r²SCAN run on LaAu2GeSi (I4mm) finished: unscreened plasma energy of free electrons = 4.81 eV, lowest plasmon = 13.24 eV, sunlight absorbed by an opaque piece = 44 %, daylight through a 10 nm film = 22 %, width of hyperbolic range = 0.00 eV, mean interband ε2 from 800 to 2500 nm = 24
r2SCAN+U run on triclinic Na2Cu7O2(SeO3)4Cl4 (P-1) finished: volume = 15.3 Å³ per atom; vs observed: volume 15.14 Å³/atom (293 K, diffraction)